DFT results

monoclinic FrMnSe2 in C2/c, no. 15 | r²SCAN+rVV10 shifted to the HSE06 gap | refractive index at long wavelengths: 2.44 | electronic permittivity: 5.95 | refractive index at 589 nm: 2.56 | birefringence at long wavelengths: 0.539 | birefringence at 589 nm: 0.750 | onset of direct absorption at 1 per μm: 1.21 eV
tetragonal CuPd12Sb3 in P4/mmm, no. 123 | AM05 | density of states within about 0.4 eV of the Fermi level: 0.541 states/eV per atom
rhombohedral BiHgO3 in R-3c, no. 167 | HSE06 with spin-orbit coupling | narrowing of HSE06's band gap by spin-orbit coupling: 0.00 eV
CuPt-type GaInP2, carbon replacing phosphorus (C_P), site at 0 0 0.62, multiplicity 3, Wyckoff letter a | r²SCAN with HSE06 band edges | transition level above valence band (0/-1): 0.04 eV | transition level below conduction band (0/-1): 1.45 eV
trigonal Bi2Cl2STe in P3m1, no. 156, -1% uniaxial strain parallel to [0001] | HSE06+D3 | lowest optical phonon at the zone centre (negative if imaginary): 16.12 cm⁻¹
Sc2RuAl3 in P63/mmc, (10-11) surface, ending in half a plane of Ru over 2 Al | r2SCAN | work function: 3.9 eV
DyRh3B in Pm-3m | r2SCAN | net moment without 4f moments: 0.51 μB per formula unit | magnetisation without 4f moments: 0.083 T | spin polarisation at Fermi level percent without 4f moments: 2
Ge3Si11 in R3m, +2.4% uniaxial strain along [1-100] | HSE06 | lowest optical phonon at the zone centre (negative if imaginary): 55.80 cm⁻¹
Zr2S3 in R-3 | r2SCAN | elastic constant (C11): 140 GPa | elastic constant (C12): 39.6 GPa | elastic constant (C13): 56.9 GPa | elastic constant (C33): 134 GPa | elastic constant (C44): 57.4 GPa | elastic constant (C14): -1.1 GPa
PdSeO3 in Pnma, at 300 K | r2SCAN | frequency below which heat is carried in 100 nm grains (50%): 66 cm-1 | frequency below which heat is carried in 100 nm grains (90%): 189 cm-1
Heusler MnPd2Sn | optPBE-vdW | density of states within about 0.4 eV of the Fermi level: 0.501 states/eV per atom | spin polarisation near the Fermi level: -23.39 % | largest spin moment on one atom: 3.860 μB [observed: ordered moment = 4.23 μB (for Mn, magnetic and neutron diffraction study)]
(150) orthorhombic MoO8V2 surface in Cmm2, no. 35, a half layer of O termination above O, from the bulk band edges | r²SCAN+rVV10 | surface ionization energy: 8.6 eV
(001) scheelite-type BaO4W surface in I41/a, no. 88 | r2SCAN | surface ionization energy: 7.2 eV
tetragonal Br4Na10O3 in I4/mmm, no. 139 | r2SCAN | electron density of states mass: 0.34 m_e | effective density of conduction states at 300 K: 4.9e+18 per cm³ | distance to the next conduction band: 0.66 eV | hole mass: 7.1 m_e | hole density of states mass: 8.2 m_e | effective density of valence states at 300 K: 5.9e+20 per cm³
Zr–Al–O glass (18.2 at.% Zr, 18.2 at.% Al and 63.6 at.% O), missing oxygen atom (v_O), averaged over sites | r2SCAN (remark: the same calculation in HSE06 failed its lab check; a learned potential made the glass) | transition level above valence band (+2/+1): 3.15 eV | transition level above valence band (+1/0): 3.24 eV | transition level above valence band (0/-1): 4.02 eV | transition level above valence band (-1/-2): 3.94 eV | transition level above valence band (+2/0): 3.19 eV | transition level above valence band (0/-2): 3.98 eV
tetragonal Nb2Zr in I4/mmm, no. 139 | r2SCAN | absorption of a small sphere in water (400 to 700 nm): 14 μm²/μm³ | absorption of a small sphere in water (700 to 1350 nm): 4.0 μm²/μm³
tetragonal Fe4GaPt5 in P4/mmm, no. 123 | r2SCAN | elastic constant (C11): 388 GPa | elastic constant (C12): 94.9 GPa | elastic constant (C13): 165 GPa | elastic constant (C33): 307 GPa | elastic constant (C44): 83.6 GPa | elastic constant (C66): 49.7 GPa
tetragonal AgGaMg2S4 in I-42m, no. 121 | PBEsol | static permittivity: 8
monoclinic AsFO in Cc, no. 9, electrons | r²SCAN + SOC | Seebeck coefficient at 300 K (doping 1e+18 per cm³): -539 μV/K | Seebeck coefficient at 300 K (doping 1e+19 per cm³): -344 μV/K | Seebeck coefficient at 300 K (doping 1e+20 per cm³): -179 μV/K | Seebeck coefficient at 300 K (doping 1e+21 per cm³): -89 μV/K
Sb2Se2Te in R-3m, at 6 GPa | PET-OMAD-S+D3(BJ) (machine-learned potential) | volume: 24 Å³ per atom [observed: Sb2Se2Te (R3m) at ambient pressure: volume = 28.79 Å³/atom (diffraction)]
triclinic Fe3Li6MnO24P6 in P1, no. 1 | r²SCAN+U | energy above hull: 20 meV/atom | density: 3.13 g/cm³
As2Se in P-3m1 | r²SCAN+rVV10 | resistivity times mean free path along worst axis: 177 ×10⁻¹⁶ Ω m²
orthorhombic BiLiSr in Pnma, no. 62, calcium replacing strontium (Ca_Sr), 1 out of 8 | PET-OMat-S+D3(BJ) (machine-learned potential) | substitution energy: 0.1 eV
rhombohedral CeI6Na2Tl in R3, no. 146 | r²SCAN+U | energy above hull: 25 meV/atom | density: 4.44 g/cm³